First-principles data

With r²SCAN+rVV10, we obtain for Cu2CdGeTe2Se2 (Fmm2) a ΔE_hull of 30 meV atom⁻¹, a cohesive energy per atom of 3.29 eV per atom, a D(EF) of 0.006 per eV per atom, a bare linear specific-heat coefficient γb of 0.120 mJ/(mol K²), a density of 5.93 g/cm^3 and a formation energy E_f calculated with spin–orbit coupling (SOC) of -0.277 eV per atom.
With r²SCAN+rVV10, we obtain for amorphous C69Si31 at 2.896 g/cm³ (remark: a learned potential made the glass) a vibrational contribution to the entropy at 300 K of 1.028 k_B per atom and a phonon zero-point energy of 125 meV atom⁻¹.
With PBEsol+DMFT, we obtain for NbAu2 (Immm) a Sommerfeld constant of 4.197 mJ/(mol K²).
Calculations on Sr2AgZn (Fm-3m) with r2SCAN meta-GGA yield a ΔE_hull of 65 meV atom⁻¹, a cohesive energy per atom of 2.16 eV per atom, a D(EF) of 0.84 per eV per atom, a bare linear specific-heat coefficient γb of 7.88 mJ/(mol K²) and a density of 4.90 g/cm^3.
With r2SCAN meta-GGA, we obtain for Mg6Rh5Ga (Immm) a ΔE_hull of 47 meV atom⁻¹, a cohesive energy per atom of 3.85 eV per atom, a D(EF) of 0.26 per eV per atom, a bare linear specific-heat coefficient γb of 7.4 mJ/(mol K²) and a density of 6.71 g/cm^3.
With r2SCAN meta-GGA, we obtain for Zn3BeS4 (R3m) a vib. entropy (50 K) of 17.6 J/(mol K), a vib. entropy (100 K) of 59.2 J/(mol K), a vib. entropy (200 K) of 141.6 J/(mol K), a vib. entropy (298 K) of 206.4 J/(mol K), a vib. entropy (600 K) of 336.0 J/(mol K) and a vib. entropy (1000 K) of 435.2 J/(mol K).
Calculations on Ti2TaVN2 (P4mm) (-1.5% (100) biaxial strain, out-of-plane dimension fixed) with PBEsol+DMFT yield a Sommerfeld constant of 9.360 mJ/(mol K²).
In the lab, FeS (troilite, P-62c) shows a standard entropy of 60.29 J/(mol K) (298 K). With r²SCAN+rVV10, we obtain for mackinawite (FeS) (P4/nmm) a vib. entropy (50 K) of 5.4 J/(mol K), a vib. entropy (100 K) of 16.2 J/(mol K), a vib. entropy (200 K) of 38.0 J/(mol K), a vib. entropy (298 K) of 54.6 J/(mol K), a vib. entropy (600 K) of 87.4 J/(mol K) and a vib. entropy (1000 K) of 112.4 J/(mol K).
As measured, CoTe2 (Pnnm) has a Sommerfeld coefficient of 12.45 mJ/(mol K²) (below 7 K, from the heat capacity, on a single crystal). With Eliashberg theory (on r²SCAN's linear response, with PBEsol's spin-orbit correction), we obtain for 1T-CoTe2 a r2SCAN electronic specific heat coefficient γ, including any spin-orbit correction of 4.78 mJ/(mol K²), an anisotropic Eliashberg Tc (r2SCAN, with any spin-orbit correction) of 0.8 K, an electron-phonon mass enhancement parameter λ of 0.49, an isotropic Migdal–Eliashberg critical temperature of 0.7 K, a r2SCAN London penetration depth λL in the clean limit, including any SOC correction of 58 nm and a clean-limit coherence length (r2SCAN, with any SOC correction) of 790 nm.
Calculations on Mg2Ni2In3 (C2/m) with r2SCAN meta-GGA yield a ΔE_hull of 29 meV atom⁻¹, a cohesive energy per atom of 3.02 eV per atom, a D(EF) of 0.30 per eV per atom, a bare linear specific-heat coefficient γb of 4.97 mJ/(mol K²) and a density of 6.49 g/cm^3.
Calculations on Nb2AuC (P63/mmc) with r2SCAN meta-GGA yield a ΔE_hull of 0.0 meV atom⁻¹, a cohesive energy per atom of 6.45 eV per atom, a D(EF) of 0.51 per eV per atom, a bare linear specific-heat coefficient γb of 4.80 mJ/(mol K²), a density of 10.94 g/cm^3 and a formation energy E_f calculated with spin–orbit coupling (SOC) of -0.485 eV per atom.
Calculations on LuThPd2 (Amm2) with r2SCAN meta-GGA yield a ΔE_hull of 0.0 meV atom⁻¹, a cohesive energy per atom of 5.49 eV per atom, a D(EF) of 0.76 per eV per atom, a bare linear specific-heat coefficient γb of 7.16 mJ/(mol K²), a density of 11.32 g/cm^3 and a formation energy E_f calculated with spin–orbit coupling (SOC) of -0.878 eV per atom.